Calculated properties

- α-Y2Si2O7 (P-1, no. 2), conduction electrons: r2SCAN + SOC S (600 K, doping 1e+18 cm⁻³) -533 μV/K, S (600 K, doping 1e+19 cm⁻³) -337 μV/K, S (600 K, doping 1e+20 cm⁻³) -156 μV/K
- ZrNbSi2As2 (P4mm, no. 99): r2SCAN calculated band-gap energy 0.00 eV
- FeNi (Pmma): r2SCAN interband contribution to ε2 at 3 eV 16, interband contribution to ε2 at 5 eV 5.0
- ThRh2 (P63/mmc): r2SCAN bulk resistivity at room temperature 50.0 μΩ cm
- ZnxPb1−xSe (x = 0.629) (F-43m, no. 216), random-alloy phase: r2SCAN (remark: The cell didn't keep the structure that is given, since its atoms moved up to 1.5 Å from their sites and it was strained by 8%, so its values are those of a distorted form) mean atomic volume 26.7 A^3/atom
- CoCu3Al6 (P3m1): PET-OMat-S (machine-learned potential) mean atomic volume 14.5 A^3/atom
- U2Cm3O10 (Cm, no. 8): HSE06 largest absolute local magnetic moment on Cm (within atomic spheres) 6.49 μB, largest sphere-integrated U moment magnitude 0.87 μB
- Rb3ZnH5 (I4/mcm, no. 140): r2SCAN Rb 4p electron count per atom (filled states) 6.0, VBM-referenced center of mass of the occupied Rb 4p partial DOS -10.71 eV, Zn 3d electron count per atom (filled states) 10, VBM-referenced center of mass of the occupied Zn 3d partial DOS -5.64 eV, H 1s electron count per atom (filled states) 1.6, VBM-referenced center of mass of the occupied H 1s partial DOS -1.69 eV
- ordered YTe0.25Se0.5S0.25 (P2/m, no. 10): r2SCAN 450 nm reflectance 22 %, 550 nm reflectance 50 %, 633 nm reflectance 61 %, 650 nm reflectance 63 %
- LaCrGa5 (P4/mmm, no. 123): r2SCAN Drude plasma energy ħΩ_p 3.34 eV, root-mean-square Fermi velocity 4.91 ×10⁵ m/s, λ × ρ0 23.8 ×10⁻¹⁶ Ω m², plasma frequency along the direction where it is lowest 2.34 eV, largest intraband plasma frequency 3.74 eV, product of bulk resistivity and mean free path (ρ0λ) along the optimal axis 19.6 ×10⁻¹⁶ Ω m²
- ordered Mg0.25Cd0.5Zn0.25Te (I-4, no. 82), conduction electrons: HSE06 + SOC S (300 K, doping 1e+18 cm⁻³) -237 μV/K, S (300 K, doping 1e+19 cm⁻³) -84 μV/K, S (300 K, doping 1e+20 cm⁻³) -23 μV/K
- KCuO (I4/mmm, no. 139): r2SCAN lowest zone-center optical phonon frequency (negative if imaginary) 61.23 1/cm
- AgCuVO4 (Pnma, no. 62): r2SCAN √⟨u²⟩ per Cartesian component for Ag at 298 K 0.115 angstrom, √⟨u²⟩ per Cartesian component for Cu at 298 K 0.102 angstrom, √⟨u²⟩ per Cartesian component for V at 298 K 0.081 angstrom, √⟨u²⟩ per Cartesian component for O at 298 K 0.109 angstrom
- NaBiCu2F8 (I422, no. 97): r2SCAN+U Bi 6s electron count per atom (filled states) 1.9, VBM-referenced center of mass of the occupied Bi 6s partial DOS -6.95 eV, Bi 6p electron count per atom (filled states) 0.9, VBM-referenced center of mass of the occupied Bi 6p partial DOS -4.07 eV, Cu 3d electron count per atom (filled states) 9.1, VBM-referenced center of mass of the occupied Cu 3d partial DOS -2.73 eV
- Sr2Pd3In5 (Cmc2_1, no. 36): r2SCAN mean Sr Bader volume 18.7 Å^3, mean Pd Bader volume 24.9 Å^3, mean In Bader volume 24.2 Å^3
- rhombohedral Ca3SiO5, fluorine incorporated on the oxygen sublattice, Wyckoff 3a (0, 0, 0.94), at the chemical potential limit that most favors the defect: r2SCAN with HSE06 band edges (remark: further charges may be stable; The perfect crystal gains by a distortion that a defect or a carrier set off in another calculation, so it is probably unstable at 0 K, and these numbers are for the undistorted form) E_form (EF at midgap) -1.14 eV
- C20H8S2 (P2_1/c, no. 14), at 6 GPa: HSE06+D3 length of lattice vector a 9.413 angstrom, b-axis length 3.546 angstrom, c 17.49 angstrom, mass density 2.000 g/cm^3, average nearest-neighbour interatomic distance 1.242 angstrom, shortest S–neighbor distance in the first coordination shell 1.746 angstrom [experimental value: C20H8S2 (P21/c): a = 9.659, b = 4.373 Å (single crystal, 173 K, single-crystal X-ray diffraction, on the paper's own axes)]
- (100) NiSbAs surface (Pmn2_1, no. 31), 9.3 Å slab: HSE03+SOC calculated band-gap energy 0.00 eV
- γ2-AuZn3: r2SCAN Drude plasma energy ħΩ_p 4.73 eV, root-mean-square Fermi velocity 6.79 ×10⁵ m/s, λ × ρ0 17.1 ×10⁻¹⁶ Ω m²
- Rb2LiGaAs2 (Ibam, no. 72): r2SCAN+rVV10 modulus of rigidity (G) 15.5 GPa, tensile modulus 38.7 GPa, Poisson ratio 0.25, mass density 4.15 g/cm^3, bulk modulus −V(∂P/∂V) 25.7 GPa, A^U 0.97
- ZnNbF6 (P-1, no. 2): r2SCAN (remark: the magnetic order is undecided) maximum on-site magnetic moment 0.49 μB, magnetisation μ0M 0.00 T, energy of the lowest non-ferromagnetic order relative to the ferromagnetic state -1 meV per magnetic atom
- HfWO5 (P-1): HSE06+D3 calculated Eg^dir 4.66 eV, mass density 8.81 g/cm^3
- Tl2CrPaS4 (P2/m, no. 10): r2SCAN Pa 5f electron count per atom (filled states) 1.8, normalized first moment of the occupied Pa 5f projected density of states about EF -1.89 eV, S 3p electron count per atom (filled states) 4.5, normalized first moment of the occupied S 3p projected density of states about EF -3.88 eV
- TiVCo2Sb2 (P-4m2, no. 115): PBEsol+DMFT calculated band-gap energy 0.00 eV
- HfSBr (R3m, no. 160): r2SCAN+rVV10 width of the transparency window above the lowest plasmon 1.03 eV, width of the hyperbolic energy window 0.33 eV, C* 5, CIELAB L* 59, a* (CIE 1976 L*a*b*) -3, b* color value (+ yellow, − blue) -4
- P2_1/c NdS2 (011) covered by Pm-3m ZrRu (111): r2SCAN+rVV10 d_min (film–substrate) 2.36 angstrom, interface dipole potential 0.713 eV
- SrTe2 (C2/c, no. 15): r2SCAN+rVV10 formation energy relative to the convex hull 69 meV atom⁻¹, cohesion energy 3.61 eV atom⁻¹, mass density 5.25 g/cm^3, formation energy E_f calculated with spin–orbit coupling (SOC) -1.284 eV atom⁻¹
- Pb2Al2Si2O9 (Pbcn, no. 60): r2SCAN valence-band separation Ev1 − Ev2 0.02 eV
- Ni2Ge(BO3)2 (R-3): r2SCAN+U+rVV10 Vzz at the Ni nucleus 0.92 ×10²¹ V/m², quadrupole asymmetry parameter for nickel 0.01, magnitude of CQ(Ni) 3.60 MHz, highest Ni NQR frequency 1.80 MHz, Vzz at the Ge nucleus -2.88 ×10²¹ V/m², quadrupole asymmetry parameter for germanium 0.00
- MoSi-terminated Mo3Si (001) covered by In (101): r2SCAN+rVV10 work of separation 1.89 J/m^2, work of adhesion Wad (at most 2γ_metal) 1.03 J/m^2, θc 0 °, film–substrate separation 2.34 angstrom
- chalcopyrite BeSiAs2 (I-42d), Si on Be's site: r2SCAN with HSE06 band edges (remark: further charges may be stable) (+1/+2) level relative to the valence band maximum 1.33 eV, (+1/+2) level's depth below the conduction band minimum 0.33 eV, (0/+1) level relative to the valence band maximum 1.42 eV, (0/+1) level's depth below the conduction band minimum 0.24 eV
- tetragonal BiOCl (P4/nmm, no. 129), selenium incorporated on the chlorine sublattice, at the allowed chemical potentials that minimize its formation energy: r2SCAN+rVV10 with HSE06 band edges E_f(q = +3, EF = E_VBM) -1.26 eV, E_f(q = +2, EF = E_VBM) -0.70 eV, E_f(q = 0, EF = E_VBM) 1.25 eV, E_f(q = -1, EF = E_VBM) 2.64 eV